First-principles data

At the r²SCAN level, PtPdMnSc (space group F4̄3m, cubic) shows an E_form of -0.9 eV per atom.

At the HSE06 level, Ti₃PdO₈ (space group Pmmm, orthorhombic) shows an E_form of -2.4 eV per atom.

According to r²SCAN, LaAu3In7 (space group R-3c) has an E_form of -0.4 eV per atom.

At the r2SCAN+rVV10 level, InRb₃I₄ (space group Cmmm, orthorhombic) shows an E_form of -1.4 eV per atom.

At the LDA level, Ga2Se3 (space group Pnma) (remark: doubtful: it includes the strain energy of another functional's geometry) shows an E_form of -0.5 eV per atom. Experiment gives Ga2Se3 (phase not stated) a formation enthalpy of -0.841 eV/atom (298 K, emf cell).

According to WC, γ-CuTi-type AgTi (remark: doubtful: it includes the strain energy of another functional's geometry) has an E_form of -0.1 eV per atom. In the lab, it shows a formation enthalpy of -3.199 kJ/mol (powder, direct synthesis calorimetry).

At the r2SCAN+rVV10 level, CsLiNbCl6 (space group P-31c) shows an E_form of -1.9 eV per atom.

According to MS-PBEl, Ag2CuRu (space group I-4m2) (remark: doubtful: it includes the strain energy of another functional's geometry) has an E_form of 0.5 eV per atom.

At the GGA-PBEsol level, VAgMgO₄ (space group I4̄, tetragonal) shows an E_form of -2.0 eV per atom.

According to r2SCAN+rVV10, C₁₄H₁₆CuN₂O₆ (space group P1̄, triclinic) has an E_form of -0.4 eV per atom.

At the r²SCAN level, SrCaNi2P2 (space group P-3m1) shows an E_form of -1.0 eV per atom.

At the r²SCAN level, Zn₄ScY (space group C2/m, monoclinic) shows an E_form of -0.2 eV per atom.

At the vdW-DF-cx level, Al₂Ga₄PSb₅ (space group P3m1, trigonal) shows an E_form of -0.1 eV per atom.

According to r2SCAN+rVV10, MoCoSe₄ (space group P3̄m1, trigonal) has an E_form of -0.5 eV per atom.

At the vdW-DF-C09 level, C4H5N3Se5 (space group P-1) (remark: doubtful: it includes the strain energy of another functional's geometry) shows an E_form of 0.2 eV per atom.

At the WC level, Hf5Zn (space group P4/mmm) shows an E_form of -0.1 eV per atom.

According to r²SCAN, Al₃Pd₄Sr₂ (space group Cmce, orthorhombic) has an E_form of -0.7 eV per atom.

At the r²SCAN level, TaSc₂LiN₄ (space group Pbca, orthorhombic) shows an E_form of -1.7 eV per atom.

At the r²SCAN level, In2NbO5 (space group P1) shows an E_form of -2.2 eV per atom.

According to LDA, ZnSn₂PbS₄ (space group Cm, monoclinic) has an E_form of -0.6 eV per atom.

At the GGA-PBEsol level, ordered AlAs₀.₇₅P₀.₂₅ (space group Pm3̄m, cubic) shows an E_form of -0.3 eV per atom.

According to r²SCAN, RhIn₂K₃O₆ (space group C2/m, monoclinic) has an E_form of -1.6 eV per atom.

According to r2SCAN+rVV10, NbCrSe₅ (space group P2₁/m, monoclinic) has an E_form of -0.8 eV per atom.

At the r²SCAN level, Ca₂Si₅N₈ (space group Cc, monoclinic) shows an E_form of -1.4 eV per atom.

According to r²SCAN, Bi₂Sn₂Mg (space group Cmc2₁, orthorhombic) has an E_form of 0.0 eV per atom.

According to GGA-PBEsol, SrAl2S4 (space group I422) has an E_form of -1.5 eV per atom.

According to r2SCAN+D3(BJ), ordered CuBS₀.₅Te₀.₅Se (space group C2, monoclinic) (remark: doubtful: it includes the strain energy of another functional's geometry) has an E_form of -0.2 eV per atom.

According to r²SCAN, GaZnAgTi (space group Pmmm, orthorhombic) has an E_form of -0.2 eV per atom.

At the LDA level, Zn₂MgS₃ (space group Immm, orthorhombic) shows an E_form of -0.9 eV per atom.

At the r²SCAN level, Ru₃TiB₂ (space group P6̄2m, hexagonal) shows an E_form of -0.5 eV per atom.

At the optB86b-vdW level, Bi2I4O13 (space group P212121) shows an E_form of -0.7 eV per atom.

At the r2SCAN+rVV10 level, YPt4Ag (space group F-43m) shows an E_form of -0.8 eV per atom.